DFT results

Task: estimate the HSE06 result for SrSn2Te3 (P-3m1).
Answer: volume 34 Å³/atom

Q: What does r²SCAN give for Y2Zr2N3 (C2/m)?
A: The volume is 16 Å³/atom.

Task: estimate the GGA-PBEsol result for CeGa (Cmcm) (biaxial ε_∥ = +1%, (001) plane).
Answer: volume 24 Å³/atom

Q: What does r²SCAN give for Zr2Cr3Si5 (Fmmm)?
A: The volume is 15 Å³/atom.

Task: estimate the r²SCAN+rVV10 result for ScTe (P42/mcm).
Answer: volume 25 Å³/atom
When ScTe (P63/mmc) is measured, the volume is 24.71 Å³/atom (293 K, diffraction).

Q: What does r²SCAN give for RbKTl2Au4Te4 (C2/m)?
A: The volume is 31 Å³/atom.

Task: estimate the vdW-DF3-opt2 result for SrCoHgGa2 (P4/mmm).
Answer: volume 21 Å³/atom

Q: What does HSE06 give for Ni3CuAl2 (P4/mmm)?
A: The volume is 12 Å³/atom.